| Element | Ionization energy (kJ/mol) |
|---|---|
| beryllium | 900 |
| boron | 801 |
| palladium | 804 |
| gallium | 579 |
| titanium | 659 |
| bismuth | 703 |
| tungsten | 759 |
| praseodymium | 528 |
| thorium | 609 |
| tin | 709 |